First-principles data

Ir1 Sn1 Th1 in P4/nmm was studied in r2SCAN, where its volume equals 24.5 Å³ per atom.

Within HSE06, Bi2 I5 La1 in P2_1/m is found to have a calculated VBM–CBM gap of 1.71 eV.

Ga1 Lu1 Pd1 in Pnma was studied in r2SCAN, where its formation energy per atom equals -0.92 eV/atom.

Within r2SCAN, K1 La1 O2 in I4_1/amd is found to have a formation energy per atom of -2.79 eV/atom.

C3 Si2 Ta1 in I-4m2 was studied in PBEsol, where its bulk modulus B0 equals 212 GPa.

Al1 Ga2 In1 Sb4 in Pmm2 was studied in PBEsol, where its Voigt–Reuss–Hill shear modulus equals 26.99 GPa, its Hill Young's modulus EH equals 68.37 GPa, its highest zone-center phonon frequency of the computed cell equals 323.7 cm-1, its energy relative to the composition-weighted average of InGa3Sb4 and InAl3Sb4 in their Pmm2 forms equals 3.508 meV/atom, its νH equals 0.267 and its empirical Vickers hardness estimate equals 4.075 GPa.

Within r2SCAN+rVV10, Ag3Au2SbTe4 in Cmc21 is found to have a density of 8.43 g/cm³, an E_coh per atom of 3.01 eV/atom and a total DOS at the Fermi energy of 0.061 per eV per atom.

B1 Pb1 Y3 (110) in Pm-3m was studied in r2SCAN, where its specific surface energy equals 1.23 J m⁻².

Within r2SCAN, Ge2 Mo1 Ti2 in P4/mbm is found to have a calculated VBM–CBM gap of 0.00 eV.

Within r2SCAN+rVV10, Br6 Cu2 Sn1 in P-1 is found to have a formation energy per atom of -0.57 eV/atom.

Within r2SCAN, As4 Ba2 Mg2 Si1 in Ibam is found to have a magnetic moment per atom of 0.00 μB per atom.

Ac1 Li1 Si1 in P6_3/mmc was studied in r2SCAN, where its density equals 5.63 g/cm³, its E_coh per atom equals 3.81 eV/atom and its total DOS at the Fermi energy equals 0.09 per eV per atom.

Within r2SCAN, Bi1 Cl1 F2 in P-3m1 is found to have a magnetic moment per atom of 0.00 μB per atom.

Within HSE06, Ca3 Sb1 Te3 Y1 in Pm-3m is found to have a density of 4.71 g/cm³ and an energy above the convex hull of competing phases of 174 meV/atom.

Measurements on unstrained SrSe (NaCl structure, Fm-3m) find a smallest direct gap of 4.47 eV (2 K, at X). NaCl-type strontium monoselenide (-1.6% uniaxial strain along [110]) was studied in GW (G0W0@PBE), where its calculated minimum direct band gap equals 4.001 eV.

Measurements on ZrO2 (P42/nmc) at ambient pressure find a thermal conductivity of 2.3 W/(m K) (TZP ceramic). Measurements on ZrO2 (tetragonal, P42/nmc) at ambient pressure find a thermal conductivity of 2.5 W/(m K) (ceramic, 293 K, Y2O3-stabilised (Y-TZP)). Within PBEsol, ZrO2 in P42/nmc (at 2.5 GPa) is found to have a min. optical phonon freq. at Γ (imag. as negative) of 131.9 cm-1, a mean κ_lat (T = 300 K) of 6.633 W/(m·K), a phonon thermal conductivity κph in the plane normal to c at 300 K of 7.407 W/(m·K), a lattice thermal conductivity in the c direction at 300 K of 5.085 W/(m·K) and an average κL at 300 K (isotopically pure) of 6.663 W/(m·K).

Within a hybrid's calculation of manganese's light (HSE06 ΔSCF on r2SCAN+U's structure, scaled to measurement), Cs2Mg2W3O12 in P213 is found to have an Eem(Mn²⁺) of 1.73 eV.

Within optB88-vdW, N3 Ti2 Zr1 in I4/mmm is found to have a density of states within about 0.2 eV of the Fermi energy of 0.394 states/eV per atom.

Br3 Ca1 I1 Sr1 in Pc was studied in HSE06, where its calculated VBM–CBM gap equals 5.18 eV.

Pt2 Sc1 Sn1 in Fm-3m was studied in r2SCAN, where its formation energy per atom equals -0.93 eV/atom.

Ga4 K1 in I4/mmm was studied in r2SCAN, where its density equals 4.94 g/cm³, its E_coh per atom equals 2.63 eV/atom and its total DOS at the Fermi energy equals 0.27 per eV per atom.

Within PET-OMat-S (machine-learned potential), Mo1 N2 Ta1 in P-6m2 is found to have a Voigt–Reuss–Hill shear modulus of 184.1 GPa, a Hill Young's modulus EH of 470.5 GPa, an elastic stiffness coefficient c11 of 601.4 GPa, an elastic stiffness coefficient c12 of 211.5 GPa, an elastic stiffness coefficient c13 of 222.0 GPa and an elastic stiffness coefficient c33 of 673.3 GPa.

Measurements on unstrained InN (wurtzite, P63mc) find an electron mobility of 3200 cm²/(V s) and a hole mobility of 30 cm²/(V s) (300 K). InN (indium mononitride) (+2.4% uniaxial strain along [11-20]) was studied in PBEsol on HSE06 bands + spin-orbit coupling, where its directionally averaged electron mobility at 300 K equals 4917 cm²/Vs, its electron mobility μe in the loading direction at T = 300 K equals 5028 cm²/Vs, its mean transverse electron mobility (⊥ to the loading axis, 300 K) equals 4862 cm²/Vs, its μh (300 K, directional average) equals 81.53 cm²/Vs and its μp (⊥ stress, avg., 300 K) equals 97.34 cm²/Vs.

Al1 Mn2 Ni4 Si1 in P4/mmm was studied in r2SCAN, where its density equals 7.11 g/cm³, its E_coh per atom equals 4.65 eV/atom and its total DOS at the Fermi energy equals 0.36 per eV per atom.

Experimentally, C (diamond, Fd-3m) at ambient pressure has a hole mass of 0.75 m_e (Hall effective mass). hexagonal diamond (carbon) (at 2 GPa) was studied in LDA, where its hole eff. mass (directional harmonic avg.) equals 0.463 m_0.

Cd1 Hg1 S1 Te1 in P3m1 (-0.8% biaxial strain in the (0001) plane) was studied in r2SCAN, where its calculated VBM–CBM gap equals 0.00 eV.

Within PBE linear response, Cs3Mn2Fe4As6 in Immm (transition: Néel) is found to have a Curie-Weiss temperature from linear response of -1751 K.

In the lab, Na3VO4 (cubic) shows a density of 2.722 g/cm³. Within r2SCAN, Na3VO4 in R3c is found to have a density of 2.91 g/cm³, an energy above the convex hull of competing phases of 31 meV/atom and an E_coh per atom of 4.72 eV/atom.

L12 TiPt3 in Pm-3m was studied in PBE, where its density equals 17.09 g/cm³, its energy above the convex hull of competing phases equals -78 meV/atom, its E_coh per atom equals 6.33 eV/atom and its total DOS at the Fermi energy equals 0.28 per eV per atom.

Experiment gives Cu1 Y1 (Pm-3m) a bulk modulus of 70.1 GPa (single crystal, from measured single-crystal elastic constants). Cu1 Y1 in Pm-3m was studied in PBEsol, where its bulk modulus B0 equals 78 GPa.

Within the RPA on formation and cohesion (on PBEsol's orbitals), NbNi6Al in P4/mmm is found to have a compound formation energy from RPA total energies of -0.35 eV/atom.

Ba2 Hf1 Nb1 O6 in P4/mmm was studied in r2SCAN+rVV10, where its maximum magnetic moment on an individual atom equals 0.40 μB, its magnetization equals 0.08 T, its abs((N_↑ − N_↓)/(N_↑ + N_↓)) at EF equals 51 % and its energy gain of the FM state over the most stable alternative spin configuration equals 25 meV per magnetic atom.